Calculations on Pd7Se2 [P21/c, No. 14] (for T = 300 K) with r2SCAN (remark: metallic, and in good metals electrons carry most of the heat; the lattice part leaves out scattering by electrons, so may be too high) yield an electronic thermal conductivity by Wiedemann Franz at 300 K (PBEsol) of 8.8 W/(m K), a lattice thermal conductivity of 0.80 W/(m K), an isotopically pure lattice thermal conductivity of 0.80 W/(m K), a lattice thermal conductivity in 100 nm grains of 0.76 W/(m K), a lattice thermal diffusivity of 0.32 mm²/s, an isochoric heat capacity of 2.53 MJ/(m³ K) and a heat capacity weighted anharmonic linewidth percent of frequency of 7.8.
In the lab, CuCaO2 (infinite-layer, P4/mmm) shows a highest zone-centre phonon of 573 cm⁻¹ (film, 300 K, infrared reflectivity). Calculations on infinite-layer CuCaO2 with PBEsol+U (remark: without LO-TO splitting) yield a highest zone-center phonon frequency of 601 cm-1.